[PET-OMAD-S (machine-learned potential)] Cd1 Mg1 S1 Se1 [P3m1]: C44 = 12.46 GPa, Hill-averaged Poisson ratio = 0.377, v_L (polycrystal) = 4.215 km s⁻¹, aggregate shear-wave velocity V_S = 1.873 km s⁻¹, Θ_D (elastic) = 214.2 K
[PET-OMAD-S (machine-learned potential)] lonsdaleite (C) [P63/mmc]: C44 = 433.8 GPa, Hill-averaged Poisson ratio = 0.086, empirically estimated Vickers hardness = 74.19 GPa, v_L (polycrystal) = 17.51 km s⁻¹, aggregate shear-wave velocity V_S = 11.79 km s⁻¹, Θ_D (elastic) = 2152 K; vs measured: C (diamond, Fd-3m): Poisson's ratio = 0.07 (CVD), Vickers hardness = 7000 kgf/mm², longitudinal speed of sound = 18000 m/s, or 18 km/s, transverse speed of sound = 12.8 km/s, Debye temperature = 2240 K
[MACE-MPA-0 (machine-learned potential)] Li2 Nb1 O6 Sb1 [R-3]: C44 = 102.4 GPa, Hill-averaged Poisson ratio = 0.218, v_L (polycrystal) = 7.201 km s⁻¹, aggregate shear-wave velocity V_S = 4.322 km s⁻¹, Θ_D (elastic) = 640.2 K
[PET-OMAD-S (machine-learned potential)] tantalum monophosphide [I4_1md]: C44 = 106.4 GPa, Hill-averaged Poisson ratio = 0.272, v_L (polycrystal) = 5.519 km s⁻¹, aggregate shear-wave velocity V_S = 3.088 km s⁻¹, Θ_D (elastic) = 410.9 K
[PET-OMat-S (machine-learned potential)] Al4 As3 P1 [R3m]: C44 = 36.36 GPa, Hill-averaged Poisson ratio = 0.258, empirically estimated Vickers hardness = 6.180 GPa, v_L (polycrystal) = 6.161 km s⁻¹, aggregate shear-wave velocity V_S = 3.519 km s⁻¹, Θ_D (elastic) = 410.3 K
[PBEsol] rock-salt YSe [Fm-3m]: C44 = 14.90 GPa, Hill-averaged Poisson ratio = 0.319, v_L (polycrystal) = 4.736 km s⁻¹, aggregate shear-wave velocity V_S = 2.441 km s⁻¹, Θ_D (elastic) = 286.0 K
[r2SCAN] intermetallic TaWMo2 [F-43m]: C44 = 97.38 GPa, Hill-averaged Poisson ratio = 0.311, v_L (polycrystal) = 5.438 km s⁻¹, aggregate shear-wave velocity V_S = 2.850 km s⁻¹, Θ_D (elastic) = 375.2 K
[PET-OMAD-S (machine-learned potential)] C2 Si1 Ti1 [P-4m2]: C44 = 60.86 GPa, Hill-averaged Poisson ratio = 0.332, v_L (polycrystal) = 8.828 km s⁻¹, aggregate shear-wave velocity V_S = 4.431 km s⁻¹, Θ_D (elastic) = 653.3 K
[PET-OMAD-S (machine-learned potential)] PbFCl-type SrFBr: C44 = 26.27 GPa, Hill-averaged Poisson ratio = 0.275, v_L (polycrystal) = 3.876 km s⁻¹, aggregate shear-wave velocity V_S = 2.158 km s⁻¹, Θ_D (elastic) = 258.4 K
[PET-OMAD-S (machine-learned potential)] wurtzite boron nitride: C44 = 312.7 GPa, Hill-averaged Poisson ratio = 0.130, v_L (polycrystal) = 15.53 km s⁻¹, aggregate shear-wave velocity V_S = 10.13 km s⁻¹, Θ_D (elastic) = 1832 K; vs measured: longitudinal speed of sound = 16000 m/s (wurtzite, orientational average, inelastic X-ray scattering), transverse speed of sound = 11450 m/s (wurtzite, orientational average, inelastic X-ray scattering), Debye temperature = 1400 K (wurtzite, 300 K); BN (cubic, F-43m): Poisson's ratio = 0.15
[PBEsol] CuAu-ordered GaInSb2: C44 = 30.13 GPa, Hill-averaged Poisson ratio = 0.286, empirically estimated Vickers hardness = 3.510 GPa, v_L (polycrystal) = 3.711 km s⁻¹, aggregate shear-wave velocity V_S = 2.032 km s⁻¹, Θ_D (elastic) = 213.4 K
[BLYP+D3] In2 S1 Se1 [R3m]: C44 = 12.42 GPa
[PBE] zinc blende cadmium(II) selenide [F-43m]: C44 = 21.62 GPa, Hill-averaged Poisson ratio = 0.350, v_L (polycrystal) = 3.494 km s⁻¹, aggregate shear-wave velocity V_S = 1.678 km s⁻¹, Θ_D (elastic) = 181.1 K; vs measured: CdSe (P63mc): Poisson's ratio = 0.37, longitudinal speed of sound = 3.63 km/s, transverse speed of sound = 1.54 km/s (single crystal, 300 K, piezoelectrically active shear mode), Debye temperature = 180 K
[SevenNet-l3i5 (machine-learned potential)] magnesium germanium nitride [P3m1]: C44 = 53.62 GPa, Hill-averaged Poisson ratio = 0.296, v_L (polycrystal) = 7.268 km s⁻¹, aggregate shear-wave velocity V_S = 3.915 km s⁻¹, Θ_D (elastic) = 563.7 K
[MACE-MPA-0 (machine-learned potential)] indium gallium phosphide (InGaP2) [P4/mmm]: C44 = 32.37 GPa, Hill-averaged Poisson ratio = 0.287, v_L (polycrystal) = 5.137 km s⁻¹, aggregate shear-wave velocity V_S = 2.806 km s⁻¹, Θ_D (elastic) = 348.4 K
[MACE-MPA-0 (machine-learned potential)] C1 Mo1 Nb1 Si1 [P3m1]: C44 = 80.27 GPa, Hill-averaged Poisson ratio = 0.358
[PBEsol] wurtzite InN [P63mc], +0.5% uniaxial strain along [0001]: C44 = 47.27 GPa, energy difference ΔE with respect to the unstrained lattice = 0.200 meV per atom, uniaxial stress (tension positive) = 0.866 GPa, Hill-averaged Poisson ratio = 0.323, v_L (polycrystal) = 5.474 km s⁻¹, aggregate shear-wave velocity V_S = 2.801 km s⁻¹; vs measured: InN (P63mc): C44 = 55 GPa (film, grazing-incidence inelastic x-ray scattering)
[PET-OMAD-S (machine-learned potential)] As1 Ca2 Cl1 [R-3m]: C44 = 24.80 GPa, Hill-averaged Poisson ratio = 0.220, v_L (polycrystal) = 4.704 km s⁻¹, aggregate shear-wave velocity V_S = 2.819 km s⁻¹, Θ_D (elastic) = 315.0 K
[PBEsol] As2 C1 Ca1 [R-3m]: C44 = -1.70 GPa
[PET-OMAD-S (machine-learned potential)] TiHfC2 [P4/mmm]: C44 = 131.4 GPa, Hill-averaged Poisson ratio = 0.235, v_L (polycrystal) = 7.041 km s⁻¹, aggregate shear-wave velocity V_S = 4.144 km s⁻¹, Θ_D (elastic) = 611.6 K
[PET-OMAD-S (machine-learned potential)] LiTlSe2 [I-42d]: C44 = 17.17 GPa, Hill-averaged Poisson ratio = 0.324, v_L (polycrystal) = 2.833 km s⁻¹, aggregate shear-wave velocity V_S = 1.447 km s⁻¹, Θ_D (elastic) = 161.4 K
[PET-OMAD-S (machine-learned potential)] C1 N1 Ta1 Zr1 [P4/mmm]: C44 = 92.31 GPa, Hill-averaged Poisson ratio = 0.278, v_L (polycrystal) = 6.476 km s⁻¹, aggregate shear-wave velocity V_S = 3.590 km s⁻¹, Θ_D (elastic) = 529.5 K
[PET-OMat-S (machine-learned potential)] NiCuAl2 [P4/mmm]: C44 = 103.0 GPa, Hill-averaged Poisson ratio = 0.321, v_L (polycrystal) = 6.054 km s⁻¹, aggregate shear-wave velocity V_S = 3.108 km s⁻¹, Θ_D (elastic) = 446.2 K
[PBEsol] rock salt calcium sulphide [Fm-3m], at 2 GPa: C44 = 33.85 GPa, Hill-averaged Poisson ratio = 0.236, v_L (polycrystal) = 6.855 km s⁻¹, aggregate shear-wave velocity V_S = 4.029 km s⁻¹, Θ_D (elastic) = 476.4 K